Sr3Ag2Sc2O5S2 [I4/mmm, no. 139]; r2SCAN; formation energy relative to the convex hull 60 meV/atom; atomisation energy per atom 5.45 eV per atom; ρ_calc 5.16 g/cm3
Ti4Ru5Ge [P4/mmm, no. 123]; PBEsol (remark: doubtful); electronic DOS in a window of about ±0.2 eV centered on the Fermi energy 0.235 states/eV per atom
Hf2Pt2AlBi [I-42d]; r2SCAN (remark: signs depend on the cell's orientation); piezo constant e14 -0.07 C/m²; piezo constant e36 0.04 C/m²
half-Heusler VRuSb [F-43m, no. 216], selenium dopant on an antimony site (Se_Sb); r2SCAN with HSE06 band edges (remark: further charges may be stable); number of singly occupied orbitals in the +1 charge state 0.00; number of singly occupied orbitals in the 0 charge state 1
BeGeAs2 [I-42d, no. 122]; r2SCAN+rVV10; ΔE_f -0.24 eV per atom
NbS2 [R-3m], -1.5% biaxial strain in the (0001) plane; r2SCAN+D3(BJ); lowest optical phonon frequency at Γ (imaginary shown as negative) 230.6 cm⁻¹
K2PF5 [I4mm, no. 107]; r2SCAN; ρ_calc 2.619 g/cm3; ⟨d_NN⟩ 2.026 angstrom; lattice constant a 5.886 angstrom; unit-cell parameter c 7.474 angstrom; d_avg (F site to first-shell neighbours) 1.796 angstrom
YAgBr4 [C2/m]; r2SCAN+rVV10; calculated smallest direct band-gap energy E_g,dir 2.34 eV
FePt3 [I4/mmm, no. 139]; PBEsol; ΔE_f -0.15 eV per atom; vs lab value: FePt3 (Pm-3m): formation enthalpy -82.6 kJ/mol
GaS [R-3m], +1.2% uniaxial strain along [11-20]; r2SCAN+D3(BJ); average volume per atom 21.6 A^3/atom; vs lab value: unstrained GaS (P63/mmc): volume 21.57 Å³/atom (diffraction)
CaCu4Zn8 [I4/mmm, no. 139]; r2SCAN; calcium electric field gradient (V_zz) 1.00 ×10²¹ V/m²; calcium electric field gradient (EFG) asymmetry parameter 0.00; magnitude of C_Q(Ca) 0.982 MHz; highest Ca NQR frequency 0.210 MHz; copper electric field gradient (V_zz) -2.37 ×10²¹ V/m²; copper electric field gradient (EFG) asymmetry parameter 0.14
Li2VHO2 [P-3m1, no. 164]; HSE06, on the structure from r2SCAN, of the electrons alone, at long wavelengths; birefringence 0.305; refractive index n 2.048
CsTeF5 [Pnma, no. 62], mobile electrons; HSE06 + spin-orbit coupling; max. power factor/τ (T = 300 K) 4.1 ×10¹⁰ W/(m K² s); max. power factor/τ (T = 600 K) 11 ×10¹⁰ W/(m K² s); max. power factor/τ (T = 900 K) 16 ×10¹⁰ W/(m K² s)
film of crystalline Ru3Be on a-HfSiO4; r2SCAN with HSE06 band edges (remark: a learned potential made the glass; doubtful); Φ_Bp 3.897 eV
Sr8PdPtAu2 [P2/m, no. 10]; r2SCAN (remark: metallic, and in good metals electrons carry most of the heat); B/G ratio 2.11; longitudinal wave velocity 2.85 km s⁻¹; transverse wave speed c_T 1.54 km s⁻¹; Debye-averaged speed of sound 1.71 km s⁻¹; Debye temperature θ_D 149 K; minimum lattice thermal conductivity 0.28 W/m·K
HfCrAl5 [P4/mmm]; r2SCAN + spin-orbit coupling; μ₀M_spin 0.26 T